First-principles data

ScCuSb2S5 (Cmc21, no. 36), Zr dopant on a Sc site, at the chemical potential limit most favorable to the defect by r2SCAN+rVV10 with HSE06 band edges → defect formation energy at the valence band maximum (q = +1) -0.65 eV, defect formation energy at the valence band maximum (q = 0) 0.91 eV, defect formation energy at the valence band maximum (q = -1) 2.49 eV
AgBa2Sb (Fm-3m, no. 225), As dopant on a Sb site, at the chemical potential limit most favorable to the defect by r2SCAN+rVV10 with HSE06 band edges → defect formation energy at the valence band maximum (q = 0) 0.25 eV
Sr2SnO4 (Cmce), interstitial O, in the growth that favours it most by r2SCAN with HSE06 band edges (remark: further charges may be stable) → formation energy (EF = Eg/2) 1.72 eV
In4PAs2Sb (I-4, no. 82) by r2SCAN → softest optical mode frequency at q = 0 (negative if unstable) 52.20 cm^-1, direction-averaged lattice contribution to the thermal conductivity at room temperature 15.13 W/m-K, lattice thermal conductivity κ⊥ (normal to c) at room temperature 15.38 W/m-K, κL,c(300 K) 14.64 W/m-K, mean phonon thermal conductivity κph at room temperature, excluding phonon-isotope scattering 15.18 W/m-K
Y2MgSe4 (Fd-3m), at 600 K by r2SCAN+rVV10 → percentage ratio of third-order to harmonic forces under classical thermal sampling 28, percentage contribution of four-phonon processes to the scattering of heat-carrying phonons 20, percentage of lattice thermal conductivity from wave-like tunnelling 9
Al6Zn2Ru (P-62m, no. 189) by r2SCAN+SOC → V/N 15.1 Å3/atom
CsGdZnTeSe2 (Cmcm) by r2SCAN+rVV10 shifted to the HSE06 gap → long-wavelength refractive index 2.33, ε_inf 5.45, refractive index at a wavelength of 589 nm 2.49, double refraction at long wavelengths 0.138, Δn at 589 nm 0.197, Abbe number Vd 10
Cu4Au (I4/m, no. 87) by SCAN+rVV10 → near-Fermi-level density of states (DOS, window half-width ≈ 0.2 eV) 0.285 states/eV per atom
calcite-type AlBO3 (R-3c) by r2SCAN → energy above the convex hull 2 meV per atom, E_coh per atom 6.62 eV/atom, density 3.60 g/cc
VN/3C-SiC(110) metal-semiconductor junction by r2SCAN with HSE06 band edges (remark: this method failed its lab check) → φBn 0.74 eV, φBp 1.48 eV
PtHf6Sb2 (P-62m, no. 189) by r2SCAN → B0 137 GPa
In5CdPd2 (Amm2, no. 38), external pressure of 3 GPa by r2SCAN → near-Fermi-level density of states (DOS, window half-width ≈ 0.2 eV) 0.291 states/eV per atom
nisbite (NiSb2), (100) facet, outermost layer half a layer of Ni, subsurface Sb by r2SCAN → E_vac − EF 4.51 eV
Re3As7 (Im-3m, no. 229) by r2SCAN → ε″ (interband, 0.5 eV) 23, ε″ (interband, 0.75 eV) 15, ε″ (interband, 1 eV) 3.8, ε″ (interband, 1.25 eV) 3.1, ε″ (interband, 1.5 eV) 3.0, ε″ (interband, 2 eV) 15
BaBPO5 (P3121, no. 152) by r2SCAN (remark: signs depend on the cell's orientation) → r11^ion 0.32 pm/V, r41^ion -0.28 pm/V
(110) RuInCa2O6 surface (C2/m, no. 12) by r2SCAN → γ_surf 1.50 J/m²
Al2B (Cmcm, no. 63) by r2SCAN → density 2.94 g/cc, E_compound − E_competing phases 175 meV per atom, E_coh per atom 4.32 eV/atom, density of states at the Fermi level 0.27 per eV per atom
RbNaF2 (P4/nmm) by r2SCAN → conduction-band effective mass parallel to the ab plane 0.51 m0, electron effective mass along c 0.54 m0
UCdPbO6 (Pmma, no. 51) by r2SCAN → B0 135 GPa
ZrRhAs (Pnma), (010) surface, 7.8 Å film by HSE06 → theoretical band gap 0.00 eV
Sr2Bi2Se5 (P-3m1) by HSE06 → theoretical smallest direct band-gap energy Eg,dir 1.24 eV, theoretical fundamental gap including spin–orbit effects 0.59 eV, theoretical smallest direct gap including spin–orbit coupling (SOC) 0.59 eV
Pt3Sc2Ca (P4/mmm, no. 123) by HSE12s → softest optical mode frequency at q = 0 (negative if unstable) 54.27 cm^-1
In2Au10Sr (Fmmm, no. 69) by r2SCAN → ρλ figure of merit along the worst transport axis 22.9 ×10⁻¹⁶ Ω m²
SiC (P3m1, no. 156), -2% equibiaxial strain in (11-20) by PBEsol → theoretical min. direct gap 2.691 eV; vs measured: unstrained SiC (cubic, F-43m): smallest direct gap 6.0 eV (300 K)
PdZnSr3O6 (R-3c, no. 167) by r2SCAN shifted to the HSE06 gap → real part of the refractive index at 589 nm with the electric field perpendicular to c 2.14, real part of the refractive index for E ∥ c at 589 nm 2.26
karrooite (Ti2MgO5) by r2SCAN → dE_g/dT at room temperature -0.40 meV/K, ΔEg(ZPR) -545 meV, total bandgap shift (zero-point + thermal) at room temperature -592 meV, temperature-induced bandgap shift from 0 K to 300 K -47 meV, average electronic contribution to the dielectric constant 4.70
SrNb2V2O11 (Cm) by GW (G0W0 from r2SCAN) → theoretical smallest direct band-gap energy Eg,dir 4.01 eV, QP renormalization factor Z_VBM 0.73, quasiparticle weight at the conduction band minimum 0.77, theoretical fundamental gap including spin–orbit effects 4.00 eV, theoretical smallest direct gap including spin–orbit coupling (SOC) 4.00 eV; vs measured: band gap 2.01 eV (powder, UV-vis diffuse reflectance)
LiPbRu2O8 (C2/m) by r2SCAN → EFG Vzz (Ru) 2.09 ×10²¹ V/m², ηQ(Ru) 0.16, absolute value of eQV_zz/h at the ruthenium nucleus 23.3 MHz, highest Ru NQR frequency 6.95 MHz
(011) GaInHf4C2 surface (Pmma, no. 51) by r2SCAN → E_vac − EF 3.84 eV
Tm2S3 (Ia-3, no. 206) by r2SCAN (remark: 4f levels left out) → energy above the convex hull 0.0 meV per atom, density 5.92 g/cc; vs measured: Tm2S3 (novel type): density 6.06 g/cm³ (after shock compression)
Ni2RhCu (I4/mmm) by r2SCAN → total magnetic moment per atom 0.57 μB/atom
Ru3Ba4O10 (Cmce, no. 64) by r2SCAN → rms atomic displacement of barium per Cartesian direction at 0 K 0.038 angstrom, rms atomic displacement of ruthenium per Cartesian direction at 0 K 0.031 angstrom, rms atomic displacement of oxygen per Cartesian direction at 0 K 0.060 angstrom